DFT results

Task: estimate the DFT-HSE06 result for ScCuTe<sub>2</sub> in Cc, No. 9.
Answer: calculated least direct gap 0.78 eV and density 5.68 g/cm³

Q: What does DFT-PBEsol give for AlGa<sub>2</sub>As<sub>2</sub>Sb in I-4m2, No. 119?
A: The lowest optical phonon at the zone centre (negative if imaginary) is 54.75 cm⁻¹, the mean lattice thermal conductivity at 300 K is 21.06 W/(m K), the lattice thermal conductivity across the c axis at 300 K is 24.68 W/(m K), the lattice thermal conductivity along the c axis at 300 K is 13.81 W/(m K) and the mean lattice thermal conductivity at 300 K with a single isotope of each element is 21.35 W/(m K).

Q: What does DD-r²SCANH with spin-orbit coupling give for TlCl in Pm-3m?
A: The calculated band gap is 2.82 eV.
In experiments on it, the band gap is 3.2 eV (cubic).

Task: estimate the DFT-r2SCAN result for cubic boron monoarsenide ((001) biaxial strain, ε = +1.5%).
Answer: hole mass (harmonic mean over directions) 0.210 m_e, energy relative to the unstrained cell 5.747 meV/atom and mean in-plane stress, positive in tension 4.649 GPa

Q: What does r²SCAN+D3(BJ) give for ordered In<sub>0.5</sub>Ga<sub>0.5</sub>As(010) in Cm, No. 8 (10.4 Å thick layer) (remark: doubtful: it includes the strain energy of another functional's geometry)?
A: The surface energy is 0.74 J/m2.

Task: estimate the DFT-r2SCAN result for WTaC<sub>2</sub> in P6<sub>3</sub>/mmc, No. 194.
Answer: density 14.82 g/cm³, energy above competing phases 77 meV/atom, cohesive energy 8.14 eV/atom and states at Fermi level 0.17 per eV per atom

Task: estimate the DFT-r2SCAN result for Li2CuO2 in C2/c.
Answer: magnetic moment 0.00 μB/atom
In the lab, Li2CuO2 (Immm) shows a saturation moment per atom of 0.198 μB (single crystal, in a saturating field, 1.45 K, pulsed-field magnetization to 60 T).

Task: estimate the PET-OMAD-S (machine-learned potential) result for Ba in Im-3m.
Answer: shear modulus (Hill average) 5.19 GPa, Young's modulus (Hill average) 12.37 GPa, elastic constant C11 12.83 GPa, elastic constant C12 3.64 GPa, elastic constant C44 5.62 GPa and Poisson's ratio (Hill average) 0.192
As measured, Ba (Im-3m) has a shear modulus of 4.8 GPa, a Young's modulus of 12.7 GPa (bcc), a C11 of 12.6 GPa (single crystal), a C12 of 8 GPa (single crystal), a C44 of 9.5 GPa (single crystal) and a Poisson's ratio of 0.28 (A2, 298 K).

Task: estimate the DFT (LDA) result for Ti<sub>2</sub>ZrNbSi<sub>4</sub> in Pm, No. 6.
Answer: density of states within about 0.4 eV of the Fermi level 0.438 states/eV per atom

Task: estimate the rev-vdW-DF2 result for an ultrathin sheet of GST-124 (GeSb<sub>2</sub>Te<sub>4</sub>) in R3m, No. 160 (2 layers thick).
Answer: cleavage energy 0.47 J/m2

Q: What does DFT-r2SCAN give for InAg<sub>2</sub>Au in P-6m2, No. 187?
A: The resistivity at 300 K is 8.2 μΩ cm.

Q: What does PET-OMAD-S+D3(BJ) (machine-learned potential) give for a sheet of MoSSe in P63mc (3 layers)?
A: The cleavage energy is 0.95 J/m2.

Q: What does DFT-HSE06 give for magnesium thioindate (MgIn<sub>2</sub>S<sub>4</sub>) in P3m1, No. 156?
A: The calculated least direct gap is 0.59 eV.

Q: What does rev-vdW-DF2 give for an ultrathin sheet of boron monophosphide (BP) in P6<sub>3</sub>/mmc, No. 194 (1L nanosheet)?
A: The cleavage energy is 0.35 J/m2.

Q: What does DFT-PBEsol give for Cu<sub>2</sub>NaSi in R-3m, No. 166?
A: The resistivity at 300 K is 10.3 μΩ cm.

Q: What does DFT-PBEsol give for ZrTi3N2 in Amm2?
A: The resistivity at 300 K is 27.6 μΩ cm.

Q: What does rev-vdW-DF2 give for ordered Te<sub>4</sub>I<sub>0.5</sub>Br<sub>0.5</sub> in P1, No. 1?
A: The formation energy is 0.03 eV/atom.

Task: estimate the DFT-r2SCAN result for RbIn4Br5 in P4/mmm.
Answer: formation energy -0.96 eV/atom

Q: What does DFT-r2SCAN give for SnCa in Cmcm, No. 63?
A: The magnetic moment is 0.00 μB/atom.

Q: What does PBE+D3(BJ) give for Sn<sub>2</sub>VS<sub>3</sub>Se<sub>3</sub> in P3m1, No. 156?
A: The density of states within about 0.2 eV of the Fermi level is 0.247 states/eV per atom, the spin polarisation near the Fermi level is 74.22 % and the largest spin moment on one atom is 1.236 μB.

Task: estimate the PET-OMat, anharmonic (SCPH), on a structure that the potential relaxed and DFT didn't result for thorium oxide telluride (ThOTe) in P4/nmm, No. 129 (temperature: 300).
Answer: vibrational free energy at 300 K by SCPH in a learned potential -22.3 meV per atom and temperature from which it is stable by SCPH in a learned potential 0.0 K

Task: estimate the DFT-PBEsol result for ordered MgS<sub>0.5</sub>Se<sub>0.5</sub> in P-4m2, No. 115 ((001) biaxial strain, ε = -2%).
Answer: static dielectric constant 6.9

Task: estimate the DFT-r2SCAN result for LiKSeO<sub>4</sub> in Cc, No. 9.
Answer: density 2.97 g/cm³, energy above competing phases -10 meV/atom and cohesive energy 3.90 eV/atom

Q: What does DFT-HSE06 give for Li<sub>6</sub>NBrCl<sub>2</sub> in C2/m, No. 12?
A: The magnetic moment is 0.00 μB/atom.

Task: estimate the DFT-PBE result for Ir<sub>2</sub>Mn in Pnma, No. 62.
Answer: magnetic moment 0.00 μB/atom

Q: What does DFT-PBE give for Ti<sub>2</sub>ScKO<sub>6</sub> in I-42m, No. 121?
A: The volume is 11.3 Å³/atom.

Q: What does r²SCAN+U+rVV10 give for orthorhombic perovskite sodium trifluoromanganate?
A: The magnetic moment is 0.00 μB/atom.

Task: estimate the r²SCAN+rVV10 result for Ni2In-type CoMnSi in P6<sub>3</sub>/mmc, No. 194.
Answer: density 6.84 g/cm³, energy above competing phases 85 meV/atom, cohesive energy 4.82 eV/atom and states at Fermi level 0.41 per eV per atom

Q: What does r²SCAN+rVV10 give for tantalum dioxide chloride (TaO<sub>2</sub>Cl) in P4/mmm, No. 123?
A: The density is 5.20 g/cm³, the energy above competing phases is 31 meV/atom and the cohesive energy is 6.50 eV/atom.

Q: What does DFT-r2SCAN give for gadolinium nickelate (GdNiO<sub>3</sub>) in R-3c, No. 167 (remark: the magnetic order is undecided)?
A: The magnetic moment is 1.60 μB/atom.
As measured, GdNiO3 (Pnma) has a saturation moment per atom of 1.5 μB (powder, in a saturating field, 2 K, magnetization to 14 T).

Q: What does HSE06@PBE give for NaNCO in R3m (+2% biaxial strain in the (0001) plane, other dimensions held)?
A: The calculated smallest direct gap is 6.076 eV.

Task: estimate the DFT-HSE06 result for YAcNb2O8 in I-4, no. 82.
Answer: calculated least direct gap 5.59 eV